Laboratory data

CsPH3O4F (Pbca, 80 atoms per cell, diffraction) by measurement -> cell volume 1103 Å³, or 13.78 Å³ per atom
NaAuC2O3N6H6S4 (P-1, 46 atoms per cell, 90 K, diffraction) by measurement -> cell volume 622.4 Å³, or 13.53 Å³ per atom
Er2SnAu2 (P42/mnm, Z = 4, diffraction) by measurement -> cell volume 447.9 Å³, or 22.39 Å³ per atom
Mg2H4Ru (Cmcm, 28 atoms per cell, diffraction) by measurement -> cell volume 280.1 Å³, or 10.00 Å³ per atom
PbNd3N (cubic antiperovskite, Pm-3m, 5 atoms per cell) by measurement -> cell volume 130.1 Å³, or 26.02 Å³ per atom
RbLiO (Pnma, Z = 4, diffraction) by measurement -> cell volume 205.4 Å³, or 17.11 Å³ per atom
MgV2O4 (spinel, Fd-3m, Z = 8) by measurement -> cell volume 596.5 Å³, or 10.65 Å³ per atom
GeBi2Te4 (hexagonal, R-3m, hexagonal axes, 21 atoms per cell) by measurement -> cell volume 670 Å³, or 31.91 Å³ per atom
ZnH2Se2O8 (P21/c, 26 atoms per cell, diffraction) by measurement -> cell volume 317.3 Å³, or 12.20 Å³ per atom
Fe (bcc, Im-3m, 2 atoms per cell, 298 K, X-ray diffraction) by measurement -> cell volume 23.57 Å³, or 11.78 Å³ per atom
Sr3Si2As4 (C2/c, 36 atoms per cell, diffraction) by measurement -> cell volume 964.2 Å³, or 26.78 Å³ per atom
KSmGeSe4 (P21, 14 atoms per cell, 298 K, diffraction) by measurement -> cell volume 403.2 Å³, or 28.80 Å³ per atom
Ca3Si2Ni3 (Pnma, Z = 4, diffraction) by measurement -> cell volume 666.8 Å³, or 20.84 Å³ per atom
Cs4Nb11O30 (R-3m, hexagonal axes, 135 atoms per cell, diffraction) by measurement -> cell volume 2112 Å³, or 15.65 Å³ per atom
BaMgC2O6 (R-3m, hexagonal axes, Z = 3, diffraction) by measurement -> cell volume 366.3 Å³, or 12.21 Å³ per atom
NH4H2PO4 (tetragonal, I-42d, 48 atoms per cell) by measurement -> cell volume 424.7 Å³, or 8.85 Å³ per atom
RbAsSe2 (C2/c, 64 atoms per cell, diffraction) by measurement -> cell volume 2108 Å³, or 32.94 Å³ per atom
SiNi2O4 (Fd-3m, Z = 8, 293 K, diffraction) by measurement -> cell volume 520.8 Å³, or 9.30 Å³ per atom
Eu4As2O (I4/mmm, 14 atoms per cell, X-ray diffraction) by measurement -> cell volume 371.9 Å³, or 26.57 Å³ per atom
TiCo (Pm-3m, 2 atoms per cell, powder, X-ray diffraction) by measurement -> cell volume 26.62 Å³, or 13.31 Å³ per atom
WC (hexagonal, P-6m2, Z = 1) by measurement -> cell volume 20.61 Å³, or 10.31 Å³ per atom
Ti2P2H4O11 (P-1, 38 atoms per cell, diffraction) by measurement -> cell volume 416.4 Å³, or 10.96 Å³ per atom
RbCa2NaNb4O13 (Dion-Jacobson, P4/mmm, 21 atoms per cell) by measurement -> cell volume 283.6 Å³, or 13.51 Å³ per atom
C10H8BiCl3N2 (P-1, Z = 2, 100 K, diffraction) by measurement -> cell volume 635.4 Å³, or 13.24 Å³ per atom
BW2 (I4/mcm, 12 atoms per cell, diffraction) by measurement -> cell volume 147.1 Å³, or 12.26 Å³ per atom
MnH8C4N2O6 (C2/c, Z = 4, 110 K, diffraction) by measurement -> cell volume 865 Å³, or 10.30 Å³ per atom
B4C (R-3m, hexagonal axes, 45 atoms per cell, polycrystal, fibers made from carbon fiber, average of several samples, X-ray diffraction) by measurement -> cell volume 327.3 Å³, or 7.27 Å³ per atom
DyMnGe (Pnma, 12 atoms per cell, diffraction) by measurement -> cell volume 233.1 Å³, or 19.43 Å³ per atom
Ir (fcc, Fm-3m, 4 atoms per cell) by measurement -> cell volume 56.31 Å³, or 14.08 Å³ per atom
BiOBr (PbFCl type, P4/nmm, 6 atoms per cell) by measurement -> cell volume 124.3 Å³, or 20.72 Å³ per atom
Li2TeWO6 (P21/c, 40 atoms per cell, 293 K, diffraction) by measurement -> cell volume 488.5 Å³, or 12.21 Å³ per atom
GeBr4 (P21/c, 20 atoms per cell, 93 K, diffraction) by measurement -> cell volume 693.5 Å³, or 34.68 Å³ per atom